Calculated properties

At the r²SCAN+U level, Fe3CrV4O16 [C2] shows a shear modulus μ of 55.7 GPa, a Young modulus of 149 GPa, a Poisson's ratio (μ) of 0.34, a mass per unit volume of 3.90 g/cm3, a bulk modulus of elasticity of 149 GPa and an A^U of 0.51.

According to r2SCAN, Ca3ScPd4 [Pmmm] has a shear modulus μ of 28 GPa and a Young modulus of 73 GPa.

At the r2SCAN level, Hf3Ir2AuAl3 [P-62m] shows an elastic tensor component C11 of 296 GPa, an elastic tensor component C12 of 118 GPa, an elastic tensor component C13 of 133 GPa, an elastic tensor component C33 of 223 GPa and an elastic tensor component C44 of 107 GPa.

At the r2SCAN level, TiS [P63/mmc] (-0.8% biaxial strain in the (10-10) plane) (remark: doubtful: the average over energy may be far from the value at the Fermi level itself, and can even change the other way) shows an electronic density of states near the Fermi level (within about 0.2 eV) of 0.626 states/eV per atom.

According to HSE06, monoclinic vanadium trioxide has a theoretical Eg (direct) of 2.21 eV. When it is measured, the band gap is 0.6 eV (at an unstated temperature).

According to r²SCAN+SOC, C13H16O3 [P21] has a valence-band spin splitting of 0.00 meV and a CB spin splitting of 0.00 meV.

At the r2SCAN level, trinickel tetrasulfide [C2/m] shows a bulk resistivity times mean free path along the axis where the product is largest of 20.0 ×10⁻¹⁶ Ω m² and a degree of spin polarization of the current of 53 %.

According to r2SCAN, Zr3NiP2 [Pnma] has a density of electronic states at εF of 0.56 per eV per atom.

According to r²SCAN+rVV10, Gd3NpO4Br4 [Amm2] has a mean Bader effective charge QB of Gd of 2.10 e, a mean Bader effective charge QB of Np of 2.08 e, a mean Bader effective charge QB of O of -1.35 e and a mean Bader effective charge QB of Br of -0.75 e.

According to r2SCAN, YbGaGe [P63/mmc] has a shortest Ga–Ge bond length of 2.49 angstrom, a shortest Yb–Ga bond length of 2.94 angstrom and a shortest Yb–Ge bond length of 3.03 angstrom.

According to PBEsol, SrAu5Zn [I-4m2] has a heat of formation of -0.41 eV atom⁻¹.

According to r²SCAN+rVV10 with HSE06 band edges, an Ag(001)/matlockite-structured LaOBr(001) stack has an electron injection barrier of 1.16 eV.